Calculated properties

cubic BAs (F-43m) by revPBE+D3 => bulk modulus 142 GPa [observed: bulk modulus 148 GPa (zinc blende)]
ZnRh2O4 (Fd-3m), O vacancy by r2SCAN with HSE06 band edges => 0–0 transition energy for hole capture starting from charge state -1 2.32 eV, d$_{FC}$ (hole capture, initial charge state -1) 0.40 eV, average phonon energy for hole capture in charge state -1 43 meV, lower bound on the Huang–Rhys factor S for hole capture in charge state -1 9.2, classical activation barrier to radiationless hole capture at a centre of charge -1 2.30 eV, photoluminescence peak energy for radiative recombination of a valence-band hole with the defect in charge state -1 1.92 eV
S$_{6}$ScY$_{3}$ (P2$_{1}$/m, #11) by HSE06 + SOC => undoped electrical conductivity over relaxation time along the best-conducting direction at 900 K 7.6e-05 ×10¹⁸ per Ω m s, second-highest principal conductivity over scattering time at 900 K without doping 6.8e-05 ×10¹⁸ per Ω m s, σ$_{3}$/τ (undoped, 900 K) 2.6e-05 ×10¹⁸ per Ω m s
As$_{2}$Ca$_{2}$Mg (Cmc2$_{1}$, #36), Mg$_{\mathrm{Ca}}$, Wyckoff 4a (0, 0.03, 0), at the chemical potential limit that most favors the defect by r2SCAN+rVV10 with HSE06 band edges => defect formation energy E^f for a mid-gap Fermi level 0.73 eV
InPTeZn (R3m, #160) by DFT-HSE06 => calculated lowest direct band-gap energy E$_{dir}$ 1.288 eV, directionally averaged hole effective mass (harmonic mean) 0.216 m₀
Co$_{2}$N$_{2}$U (Cmcm, #63) by DFT-r2SCAN => maximum local moment m$_{max}$ 2.09 μB, saturation magnetic polarisation J$_{s}$ 0.51 T, spin polarization ratio at the Fermi energy (absolute value) 84 %, energy gain of the FM state over the most stable alternative spin configuration -20 meV per magnetic atom
Ag$_{2}$Sn$_{2}$Te$_{3}$ (P2$_{1}$/c, #14) by r2SCAN+rVV10 => bulk modulus 35 GPa
AlNSc$_{4}$Sn (Cmcm, #63) by DFT-r2SCAN => 5p orbital population per Sn atom (occupied states) 3.4, centroid of the occupied Sn 5p PDOS (E$_{F}$ = 0) -2.24 eV, 2p orbital population per N atom (occupied states) 4.2, centroid of the occupied N 2p PDOS (E$_{F}$ = 0) -4.45 eV
CuAu-type As$_{2}$GaIn, Te$_{\mathrm{As}}$–Zn$_{\mathrm{Ga}}$ center, ordered alloy structure by DFT-HSE06 => pair binding energy (positive = bound) for Fermi level at the valence band maximum 0.44 eV, pair binding energy (positive = bound) for Fermi level in the middle of the gap 0.44 eV, pair binding energy (positive = bound) for Fermi level at the conduction band minimum 0.44 eV, pair binding energy (positive = bound) for neutral defects 1.06 eV
IrMg$_{2}$Zn (Pmmn, #59) by DFT-r2SCAN => ε″ (interband, 3 eV) 11, ε″ (interband, 5 eV) 5.2
In$_{2}$MnRh$_{3}$ (Cmmm, #65) by DFT-r2SCAN => saturation magnetic polarisation J$_{s}$ 0.59 T, spin polarization ratio at the Fermi level 1 %
Mn (Fm$\bar{3}$m, #225) by PET-OMAD-S (machine-learned potential) => average volume per atom 10.4 Å^3/atom [observed: Mn (I-43m): volume 12.20 Å³/atom (diffraction)]